Simulation summary

formula	symmetry	case	observed	method	remark	result
Ti2BN	Cmcm	(001) slab, t_film = 9.0 Å	-	r²SCAN	-	work function 3.4 eV
MnZnTl2Br6	I4	-	-	r2SCAN+U+rVV10	-	minimum Zn–Br interatomic distance 2.47 angstrom; minimum Mn–Br interatomic distance 2.55 angstrom; minimum Tl–Br interatomic distance 3.37 angstrom
PdScY2	P4/mmm	-	-	r²SCAN	-	⟨μ_spin(Sc)⟩ including induced moments 1.89 Bohr magnetons
Ba3P6O6N8	P-3	-	-	a fit to the RPA's screening (on r2SCAN's bands)	-	reciprocal screening length 1.41 Å⁻¹
Ba6N3Te	P2_1/m	-	-	r2SCAN+rVV10	-	Fermi-level density of states g(E_F) in the presence of SOC 0.10 per eV per atom
Bi3AsS6	Cmc2_1	-	-	r2SCAN shifted to the HSE06 gap with spin–orbit coupling	-	index of refraction along a at a wavelength of 589 nm 4.29; refractive index n_b at 589 nm 4.21; n (E ∥ c, λ = 589 nm) 4.40
Bi3In5	Cmmm	-	-	r2SCAN+rVV10	-	CIELAB lightness L* 92; a* coordinate in CIELAB color space 1; b* (CIELAB color) -2; CIELAB chroma C* 2
Na3BO3	P21/c	-	-	r²SCAN	-	m_e*[010] 0.50 mₑ; effective mass m_n* for electrons 25° away from [101] 0.51 mₑ; effective mass m_n* for electrons 8° away from [10−1] 0.55 mₑ
Li4GeO4	Cmcm	substitutional F impurity at the O site, Wyckoff site 8f, x = 0, y = 0.2, z = 0.51, optimal growth conditions for forming this defect	-	r2SCAN with HSE06 band edges	-	formation energy E_f of the defect with charge +1 for a Fermi level at the top of the valence band -1.94 eV; formation energy E_f of the defect with charge 0 for a Fermi level at the top of the valence band 2.36 eV; formation energy E_f of the defect with charge -1 for a Fermi level at the top of the valence band 6.84 eV
Hf(0001) [P6_3/mmc] on a La2O2S(0001) [P-3m1] substrate, coincidence cell 2	-	-	-	r2SCAN+rVV10	-	minimum atom–atom distance between film and substrate 2.10 angstrom; interface dipole 2.58 eV
SnO2Se2Cl8	C2/c	-	-	r2SCAN+rVV10	without LO-TO splitting	top zone-centre optical mode 814 1/cm
SrLaSeS	R3m	-	-	r2SCAN+rVV10	-	wavelength of the dip in reflectivity 460 nm; R at the reflectance dip 8 %
AgMo4GeC2	P-6m2	-	-	GGA-PBEsol	-	atomic volume 13 Å³ per atom
chalcopyrite BeGeP2	-	(001) slab	-	r2SCAN+rVV10	-	surface energy per unit area 1.4 J/m2
AlSc3Co2O8	P4_332	-	-	r2SCAN+U	the magnetic order is undecided	largest site-resolved magnetic moment 2.55 Bohr magnetons; magnetic polarization J 0.00 T; lowest energy among non-FM spin configurations, referenced to FM -4 meV per magnetic atom
Mg3WRh4	I4/mmm	(100) surface, 10.9 Å film	-	r²SCAN	-	DOS near E_F (about ±0.2 eV) 0.437 states/eV per atom
SnInZr	Cmcm	-	-	SevenNet-0 (machine-learned potential)	-	E_form -0.3 eV/atom
MgGeTe2	R-3m	Ge self-interstitial, at the chemical potential limit most favorable to the defect	-	r2SCAN+rVV10 with HSE06 band edges	further charges may be stable	formation energy for E_F in the middle of the band gap 1.00 eV
Th(SO4)(TeO3)	P21/c	-	-	r2SCAN+rVV10	-	computed smallest direct band-gap energy E_g,dir 4.87 eV; computed band gap including spin-orbit coupling 4.79 eV
V2MgO6	Pbca	-	-	r2SCAN+U	-	G 34 GPa; Young's modulus (Y) 86 GPa
SnAg2MgS4	P-42m	-	-	GGA-PBEsol	-	electron effective mass 0.12 mₑ
C2/m As2Te3(201) on I-4 ZnIn2Te4(100)	-	-	-	r2SCAN+rVV10 with HSE06 band edges	-	band offset VBM(As2Te3) − VBM(ZnIn2Te4) 0.30 eV; band offset CBM(As2Te3) − CBM(ZnIn2Te4) -0.48 eV
orthorhombic BiSbSe3	Pnma	Ni on Sb's site	-	r2SCAN+rVV10 with HSE06 band edges	-	emission FWHM at 300 K for electron capture in charge state 0 0.36 eV
NpTlH2Br8	P-1	-	-	r2SCAN+rVV10	-	E_form -0.9 eV/atom
cinnabar-type CdTe	P3_121	ε_[1-100] = +1%, uniaxial	unstrained CdTe (F-43m): volume 34.01 Å³/atom (diffraction)	LDA	-	atomic volume 29 Å³ per atom
IrCoFe2Y2	C2/m	-	-	r2SCAN with spin-orbit coupling in second variation	-	r2SCAN m_orb at the site with the largest local moment 0.077 Bohr magnetons
Sc2LaNSe2	P-3m1	-	-	MACE-MPA-0 (machine-learned potential)	without LO-TO splitting	top zone-centre optical mode 332 1/cm
CdAg2SiTeS3	Cm	-	-	r²SCAN	-	hull distance 72 meV/atom; cohesive energy 3.29 eV/atom; crystal density 4.98 g/cm3; ΔH_f (incl. SOC) -0.456 eV/atom
Dy2S3	Pnma	-	-	r²SCAN	-	dysprosium 5d occupation number per atom 1.8; sulfur 3p occupation number per atom 4.7; occupied S 3p band center relative to the valence band maximum -2.36 eV
CaSr2Sb2	Cmc2_1	-	-	GGA-PBEsol	-	wavenumber of the lowest-lying optical phonon at the Brillouin zone centre (negative if imaginary) 52.03 1/cm
HgSr2AsSb	Cmc2_1	(100) slab, t_film = 9.2 Å	-	HSE	-	computed energy band gap 1.7 eV
Tl3MoF6	R-3m	-	-	r2SCAN+U	-	conduction-band density-of-states effective mass 0.32 mₑ; conduction band effective density of states N_c at 300 K 4.6e+18 cm⁻³; energy difference from the first conduction band to the next with the same spin 0.83 eV; energy separation to the opposite-spin conduction band minimum 0.03 eV; m_h* 14 mₑ; hole density-of-states effective mass 10 mₑ